First-principles data

| crystal | symmetry | system | functional | result | measured |
|---|---|---|---|---|---|
| chalcopyrite AgAlSe2 | - | - | r2SCAN meta-GGA | electron effective mass 0.17 m0 | - |
| KPaSe2S | P4/mmm | - | r2SCAN+rVV10 | electron effective mass 4.70 m0 | - |
| YGa2Si | P4/mmm | - | r2SCAN meta-GGA | EFG V_zz (Y) 1.69 ×10²¹ V/m²; (V_xx − V_yy)/V_zz at the Y site 0.00; EFG V_zz (Ga) 5.70 ×10²¹ V/m²; (V_xx − V_yy)/V_zz at the Ga site 0.46; Ga quadrupolar coupling constant C_Q (absolute value) 23.6 MHz; highest pure quadrupole resonance frequency of gallium 12.2 MHz | - |
| TiPd | P4/nmm | - | HSE06 hybrid DFT | volume per atom 15.7 Å³ per atom | TiPd (Pm-3m): volume 16.08 Å³/atom (diffraction) |
| K2NaRhH6 | P-3m1 | neutral K vacancy, 30-atom cell, from the pure elements | r2SCAN meta-GGA | defect formation energy 3.65 eV | - |
| Sr3TaP3O | Pnma | - | r2SCAN+rVV10 | elastic modulus c44 16.5 GPa; elastic modulus c55 23.4 GPa; elastic modulus c66 22.8 GPa | - |
| LiY2MnS5 | Cmc2_1 | - | r2SCAN meta-GGA | energy above the convex hull 38 meV per atom; E_coh 4.92 eV/atom; density 3.80 g/cm³ | - |
| Pt6AlGe | I-42m | - | r2SCAN meta-GGA | per-atom electron population of the occupied Pt(5d) states 9.0; Pt 5d-band center vs. E_F (occupied states) -3.54 eV; per-atom electron population of the occupied Al(3p) states 2.1; Al 3p-band center vs. E_F (occupied states) -4.91 eV; per-atom electron population of the occupied Ge(4s) states 1.5; Ge 4s-band center vs. E_F (occupied states) -9.60 eV | - |